First-principles data

- C8H28F6N2O4V2 (P-1, #2), at a pressure of 1 GPa: r2SCAN+D3(BJ) (remark: without LO-TO splitting) maximum zone-center phonon frequency (no LO-TO splitting) 3344 cm^-1
- Ti2RuMoC4 (P2/m, #10): DFT (PBEsol) (remark: without LO-TO splitting) maximum zone-center phonon frequency (no LO-TO splitting) 736 cm^-1
- LaGaSe2 (P2_1, #4), at a pressure of 1 GPa: DFT (PBEsol) (remark: without LO-TO splitting) maximum zone-center phonon frequency (no LO-TO splitting) 225 cm^-1
- Ti2AlC (R3m, #160): hybrid DFT (HSE06) (remark: without LO-TO splitting) maximum zone-center phonon frequency (no LO-TO splitting) 672 cm^-1
- HgMgSe2 (R3m): DFT (PBEsol) (remark: without LO-TO splitting) maximum zone-center phonon frequency (no LO-TO splitting) 270 cm^-1
- perovskite-type YRh3B (Pm-3m): DFT (r2SCAN) (remark: without LO-TO splitting) maximum zone-center phonon frequency (no LO-TO splitting) 510 cm^-1
- YNi4Sn (Cmmm): HISS (remark: without LO-TO splitting) maximum zone-center phonon frequency (no LO-TO splitting) 319 cm^-1
- indium monosulfide (C2/m, #12): r2SCAN+D3(BJ) (remark: without LO-TO splitting) maximum zone-center phonon frequency (no LO-TO splitting) 312 cm^-1; vs measured: InS (Pnnm): highest zone-centre phonon 317.6 cm⁻¹ (single crystal, 300 K, Raman scattering)
- Fr2LaInI6 (Fm-3m, #225): r2SCAN+D3(BJ)-ATM (remark: without LO-TO splitting) maximum zone-center phonon frequency (no LO-TO splitting) 136 cm^-1
- Y3Mn2Sb3O14 (R-3m, #166): r2SCAN+U (remark: has imaginary modes; without LO-TO splitting) maximum zone-center phonon frequency (no LO-TO splitting) 804 cm^-1
- LiYTe2 (R-3m, #166): PET-MAD-S 1.6 (machine-learned potential) (remark: without LO-TO splitting) maximum zone-center phonon frequency (no LO-TO splitting) 228 cm^-1
- CsRb2LaI6 (R3): DFT (PBEsol) (remark: without LO-TO splitting) maximum zone-center phonon frequency (no LO-TO splitting) 132 cm^-1
- HgZn3STe3 (R3m), on the lattice of HgCd3STe3: PET-OMAD-S+D3(BJ) (machine-learned potential) (remark: without LO-TO splitting) maximum zone-center phonon frequency (no LO-TO splitting) 266 cm^-1
- MgCd2ZnS4 (P-42m, #111): DFT (r2SCAN) (remark: without LO-TO splitting) maximum zone-center phonon frequency (no LO-TO splitting) 341 cm^-1
- K3InP2 (Ibam, #72): r2SCAN+rVV10 (remark: without LO-TO splitting) maximum zone-center phonon frequency (no LO-TO splitting) 275 cm^-1
- BaIrNiGa (R3m, #160): hybrid DFT (HSE06) (remark: without LO-TO splitting) maximum zone-center phonon frequency (no LO-TO splitting) 234 cm^-1
- cubic perovskite cesium cadmium chloride, +3% isotropic strain within the (001) plane: DFT (r2SCAN) (remark: without LO-TO splitting) maximum zone-center phonon frequency (no LO-TO splitting) 259 cm^-1
- HfWPt4 (Pmmm, #47): hybrid DFT (HSE06) (remark: without LO-TO splitting) maximum zone-center phonon frequency (no LO-TO splitting) 187 cm^-1
- SrCa5Se6 (C2/m, #12): PET-OMat-S (machine-learned potential) (remark: without LO-TO splitting) maximum zone-center phonon frequency (no LO-TO splitting) 235 cm^-1
- barium oxide (P6_3/mmc, #194), at a pressure of 4 GPa: DFT (PBEsol) (remark: without LO-TO splitting) maximum zone-center phonon frequency (no LO-TO splitting) 294 cm^-1; vs measured: BaO (Fm-3m) at ambient pressure: highest zone-centre phonon 146 cm⁻¹ (infrared TO mode)
- Sc3AuIn2Al3 (P-62m): DFT (PBEsol) (remark: without LO-TO splitting) maximum zone-center phonon frequency (no LO-TO splitting) 332 cm^-1
- Mo2RuNi (Pmmm): DFT (PBEsol) (remark: without LO-TO splitting) maximum zone-center phonon frequency (no LO-TO splitting) 245 cm^-1
- AgYTe2 (R3m, #160): HSE06+D3(BJ) (remark: without LO-TO splitting) maximum zone-center phonon frequency (no LO-TO splitting) 223 cm^-1
- Pb2CdSnSe4 (R-3m, #166): PET-OMat-S (machine-learned potential) (remark: without LO-TO splitting) maximum zone-center phonon frequency (no LO-TO splitting) 150 cm^-1
- CdMg4S4Se (R3m, #160): PET-MAD-S 1.6 (machine-learned potential) (remark: without LO-TO splitting) maximum zone-center phonon frequency (no LO-TO splitting) 398 cm^-1
- Ca2MgO3 (P-3m1, #164): DFT (PBEsol) (remark: without LO-TO splitting) maximum zone-center phonon frequency (no LO-TO splitting) 555 cm^-1
- GePb2C2Sn (P3m1, #156): DFT (r2SCAN) (remark: without LO-TO splitting) maximum zone-center phonon frequency (no LO-TO splitting) 610 cm^-1
- K4BeAs2 (R-3m, #166): r2SCAN+rVV10 (remark: without LO-TO splitting) maximum zone-center phonon frequency (no LO-TO splitting) 796 cm^-1
- Hf2NbRh6Zn3 (Immm, #71), -0.75% [010] uniaxial strain: DFT (PBEsol) (remark: without LO-TO splitting) maximum zone-center phonon frequency (no LO-TO splitting) 224 cm^-1
- Nb3Ru4Cu (I4/mmm, #139): DFT (PBEsol) (remark: without LO-TO splitting) maximum zone-center phonon frequency (no LO-TO splitting) 267 cm^-1
- BaCaAg2Sn2 (Imm2, #44), -2.25% isotropic strain within the (100) plane: DFT (r2SCAN) (remark: without LO-TO splitting) maximum zone-center phonon frequency (no LO-TO splitting) 160 cm^-1
- ZrPd3Si2 (P6/mmm, #191): DFT (PBEsol) (remark: without LO-TO splitting) maximum zone-center phonon frequency (no LO-TO splitting) 406 cm^-1